Computed values

At the r²SCAN with spin–orbit coupling level, Co21Ge2B6 [Fm-3m] shows a spin magnetisation of 1.05 T. Measurements on Co21Ge2B6 (Fm-3m) find a saturation moment per atom of 0.406 μB (tau (Cr23C6 type), per Co atom, extrapolated to 0 K and infinite field).
According to r²SCAN, Zr2FeH5 [P4/ncc] has a shear modulus of 77.4 GPa, a Young's modulus of 196 GPa, a Poisson ratio of 0.26, a density of 5.97 g/cm³, a hydrostatic bulk modulus of 137 GPa and a universal anisotropy index of 0.02.
According to PBEsol, In₂CdSiN₄ [I-42m] (at p = 10 GPa) has a volume of 13 Å³/atom.
At the r²SCAN+rVV10 shifted to the HSE06 gap level, C₁₁H₁₀CdN₂O₅ [P-1] shows an onset of direct absorption at 1 per μm of 4.21 eV, a calculated onset above band gap of 0.06 eV, an onset of direct absorption at 10 per μm of 4.80 eV, a direct absorption at 589 nm of 0.00 per μm and an efficiency of an ideal solar cell 0.5 μm thick by direct absorption of 0.0 %.
According to r²SCAN+U, FeCu₂O₄ [Imma] has an elastic constant (C11) of 288 GPa, an elastic constant (C12) of 139 GPa, an elastic constant (C13) of 147 GPa, an elastic constant (C22) of 311 GPa, an elastic constant (C23) of 131 GPa and an elastic constant (C33) of 190 GPa.
At the r²SCAN+rVV10 level, TcH2Br6 [C2/c] shows a nearest neighbours (H–Br) of 1.45 Å and a nearest neighbours (Tc–Br) of 2.41 Å.
According to HSEsol, Sc₁₆Sr₇TeSe₃₂ [C2/m] has a net magnetic moment of 0.0 μB/atom.
At the r²SCAN level, Ir₄RhW [Cmmm] shows a plasma frequency of 5.80 eV, a rms Fermi velocity of 5.64 ×10⁵ m/s, a resistivity times mean free path of 8.93 ×10⁻¹⁶ Ω m², a lowest plasma frequency of 4.54 eV, a highest plasma frequency of 6.97 eV and a resistivity times mean free path along best axis of 6.35 ×10⁻¹⁶ Ω m².
According to HSE06, substitutional As complexed with the N interstitial in diamond cubic Si has a binding energy (positive if they attract) (As_Si(+1) + N_i(+1) → As_Si–N_i(+2)) of -0.18 eV and a binding energy (positive if they attract) (As_Si(+1) + N_i(-1) → As_Si–N_i(0)) of 0.85 eV.
At the HSE06 level, Li2CrZrS4 [P2/m] shows a calculated band gap of 0.0 eV.
According to r²SCAN, Co₃CrAs₄ [Pm] has an elastic constant (C11) of 224 GPa, an elastic constant (C12) of 90.4 GPa, an elastic constant (C13) of 88.4 GPa, an elastic constant (C22) of 199 GPa, an elastic constant (C23) of 55.3 GPa and an elastic constant (C33) of 168 GPa.
At the PET-MAD-S 1.6 (machine-learned potential) level, Cd₂PbRb₂Se₄ [C2/m] shows a lowest optical phonon at the zone centre (negative if imaginary) of 32.82 cm⁻¹.
According to r²SCAN+rVV10, a self-trapped electron polaron in Cu₂SiTe₃ [Cc] (remark: no self-trapped carrier was found) has a trapping energy of 0.00 eV.
According to r²SCAN, a neutral Al-on-Ga antisite in GaAl3N3P [Amm2] (64-atom cell) has a calculated gap between filled and empty levels of 0.000 eV.
At the r²SCAN+rVV10 level, Rb2HfO3 [Cmcm] shows a formation energy of -2.7 eV/atom.
According to HSE06, NbBiO₄ [Cmc2₁] (under uniaxial strain of +1% in the [100] direction) has a calculated smallest direct gap of 3.977 eV, an energy relative to the unstrained cell of 1.149 meV/atom and a uniaxial stress, positive in tension of 2.886 GPa. Experimentally, NbBiO4 (P-1) has an optical gap of 3.36 eV (at an unstated temperature, by diffuse reflectance, on a polycrystal).